r2SCAN+rVV10 gives monoclinic ZnSbO2Cl [P21/m, No. 11] an E_form of -1.49 eV atom⁻¹.

DFT (r2SCAN) gives SrPdAs [I41md] a real relative permittivity (n² − k²) at 633 nm of 2.1 and a dielectric loss factor ε″ at 633 nm wavelength of 13.

DFT (r2SCAN) gives monoclinic La2Co2Ni [C2/m, No. 12] a Fermi-level DOS projected onto La 5d orbitals (per eV per La atom) of 0.53, a Fermi-level DOS projected onto La 4f orbitals (per eV per La atom) of 0.076, a Fermi-level DOS projected onto Ni 3d orbitals (per eV per Ni atom) of 0.48 and a Fermi-level DOS projected onto Co 3d orbitals (per eV per Co atom) of 0.50.

DFT (r2SCAN) predicts that trigonal InMo3N5 [P3m1, No. 156] has an E_form of -0.44 eV atom⁻¹.

r2SCAN0 predicts that defect chalcopyrite ZnGa2Se4 [I-4] (on the r2SCAN structure) has a calculated energy gap of 3.46 eV. In experiments on it, the band gap is 2.2 eV (defect chalcopyrite, 298 K, approximate).

r2SCAN+U gives Fr2Li2CoO4 [P-1] a convex hull distance ΔE_hull of 10 meV atom⁻¹, a calculated density of 6.15 g cm⁻³ and a formation energy with SOC of -1.565 eV atom⁻¹.

DFT (r2SCAN) gives monoclinic Rb2ThMo3O12 [C2/c, No. 15] a cell volume per atom of 16.5 Å³ per atom. When it is measured, the volume is 16.41 Å³/atom (293 K, diffraction).

r2SCAN+rVV10 gives monoclinic CsBeP [C2/m, No. 12] an effective electron mass in the b direction of 0.45 m0, an effective mass of electrons at an angle of 14° to the normal of the (100) plane of 0.74 m0 and an electron m* at 14° relative to the c axis of 2.7 m0.

DFT (r2SCAN) gives PdCuAg [Cmcm] a Fermi-level density of states of 0.28 per eV per atom.

DFT (r2SCAN) predicts that rhombohedral YCu3S3 [R-3, No. 148] has a highest longitudinal-optic (LO) polar mode frequency of 328 cm-1.

r2SCAN+rVV10 gives YRh2(110) grown on bcc tungsten(110) a W_sep of 4.80 J/m^2, a minimum interfacial distance of 2.41 Å and a work function difference (YRh2 minus W) of -0.80 eV.

DFT (r2SCAN) predicts that monoclinic Cd2UO5 [C2/c, No. 15] has an average electron effective mass of 46.00 m0.

HSE06+D3(BJ) predicts that a two-dimensional crystal of monoclinic WSeTe [C2/m, No. 12] (1L) has a WF of 4.66 eV.

DFT (r2SCAN) predicts that double perovskite Ca3TeO6 has a r2SCAN full-QHA average linear CTE at 300 K of 9.8 10⁻⁶/K and a r²SCAN fraction of the positive part of CTE(300 K) compensated by modes with γi < 0 of 0.00 %.

DFT (r2SCAN) gives rhombohedral YAgOS [R-3m, No. 166] a Vzz at the Ag nucleus of 3.75 ×10²¹ V/m², an EFG asymmetry parameter η at the Ag site of 0.00, a Vzz at the Y nucleus of -0.89 ×10²¹ V/m², an EFG asymmetry parameter η at the Y site of 0.00, a Vzz at the O nucleus of -2.04 ×10²¹ V/m² and an EFG asymmetry parameter η at the O site of 0.00.

r2SCAN+U gives Mg(VO)2(PO4)2 [P21/c] (at 600 K) a lattice thermal conductivity of 3.2 W/mK, a kL (no isotope scattering) of 3.2 W/mK, a lattice thermal conductivity at a grain size of 100 nm of 2.7 W/mK, a lattice contribution to the thermal diffusivity of 1.0 mm²/s, a CV of 3.15 MJ/(m³ K) and a Cv-weighted anharmonic phonon linewidth as % of frequency of 3.4.

r2SCAN with HSE06 band edges predicts that a Ba atom occupying a Cs lattice site in orthorhombic CsCdP3O9 [Pnma, No. 62] (growth conditions giving the lowest defect formation energy) has a formation energy at the VBM for charge state +1 of -2.76 eV and a formation energy at the VBM for charge state -1 of 8.13 eV.

mBEEF gives a (001) slab of tetragonal CoNi2Al2 [I4/mmm, No. 139] (14.4 Å slab) (remark: doubtful: it includes the strain energy of another functional's geometry) a γ_surf of 2.23 J/m^2.

DFT (r2SCAN) gives orthorhombic CaMg3Ag [Cmmm, No. 65] an avg. Bader vol. (Ca) of 17.1 Å³, an avg. Bader vol. (Mg) of 18.6 Å³ and an avg. Bader vol. (Ag) of 49.6 Å³.

DFT (r2SCAN) gives tetragonal SnSi2 [I-4m2, No. 119] a lowest zone-centre optic mode frequency (negative when imaginary) of 70.00 cm-1.

MACE-MPA-0 (machine-learned potential) predicts that a neutral As monovacancy in trigonal Ga6N2P3As [P3m1, No. 156] (48-site supercell, all Δμ = 0 relative to the elemental phases) has a defect formation energy of 1.32 eV.

r2SCAN+rVV10 gives monoclinic Sn2SiS4 [P21/c, No. 14] an elastic stiffness constant C44 of 15.2 GPa, an elastic stiffness constant C55 of 12.8 GPa, an elastic stiffness constant C66 of 14.2 GPa, an elastic stiffness constant C15 of -0.7 GPa, an elastic stiffness constant C25 of 0.8 GPa and an elastic stiffness constant C35 of -5.9 GPa.

DFT (r2SCAN) gives the (100) surface of NdPS [Pnma] (ending in P over NdS) (remark: 4f levels left out) a directionally averaged tensile surface stress of 0.5 N/m.

DFT (r2SCAN) gives hexagonal ZrNi4B [P6/mmm, No. 191] an ωp of 3.76 eV, an RMS Fermi velocity of 3.53 ×10⁵ m/s, a λ × ρ0 of 13.1 ×10⁻¹⁶ Ω m², an ωp,min of 3.15 eV, a highest plasma frequency ωp in any direction of 4.74 eV and a product of resistivity and electron mean free path along the most favourable axis of 9.44 ×10⁻¹⁶ Ω m².